Simulation summary

r²SCAN run on GeP2S6 in R3, no. 146 finished: r2SCAN Eg w/o SOC = 1.18 eV
r²SCAN run on magnesium bismuth antimonide (Mg3BiSb) in P3m1, no. 156 finished: r2SCAN Eg w/o SOC = 0.44 eV
r²SCAN run on rubidium tungsten oxide (Rb2W2O7) in Pbam, no. 55 finished: r2SCAN Eg w/o SOC = 2.40 eV
r²SCAN run on ZnIn2TeS3 in P2/m, no. 10 finished: r2SCAN Eg w/o SOC = 1.30 eV
r²SCAN run on platinum sulfide (PtS2) in Pbca, no. 61 finished: r2SCAN Eg w/o SOC = 1.20 eV; vs lab value: PtS2 (P-3m1): band gap 0.95 eV
r²SCAN run on potassium sodium copper phosphide (KNaCuP) in P2_1/m, no. 11 finished: r2SCAN Eg w/o SOC = 0.99 eV
r²SCAN run on Na2SnO3 in C2/m finished: r2SCAN Eg w/o SOC = 3.43 eV; vs lab value: Na2SnO3 (C2/c): band gap 4.2 eV (powder, diffuse reflectance at room temperature)
r²SCAN run on rubidium lithium lead bromide (Rb2LiPbBr5) in Cmc2_1, no. 36 finished: r2SCAN Eg w/o SOC = 3.38 eV
r²SCAN run on FeAsP in Pmn2_1, no. 31 finished: r2SCAN Eg w/o SOC = 0.41 eV
r²SCAN run on gallium selenide (GaSe2) in P-1, no. 2 finished: r2SCAN Eg w/o SOC = 0.92 eV
r²SCAN run on Ba3AsN in Pm-3m, no. 221 finished: r2SCAN Eg w/o SOC = 0.18 eV
r²SCAN run on rubidium cadmium gold selenide (RbCdAuSe2) in Cmme, no. 67 finished: r2SCAN Eg w/o SOC = 2.11 eV
r²SCAN run on MgHSe in C2/m finished: r2SCAN Eg w/o SOC = 3.81 eV
r²SCAN run on Zn4OF6 in P4_2/nmc, no. 137 finished: r2SCAN Eg w/o SOC = 3.56 eV
r²SCAN run on C10H10BaO8S2 in C2/c finished: r2SCAN Eg w/o SOC = 3.11 eV
r²SCAN run on silver zinc scandium chloride (AgZnScCl6) in P-31c, no. 163 finished: r2SCAN Eg w/o SOC = 3.17 eV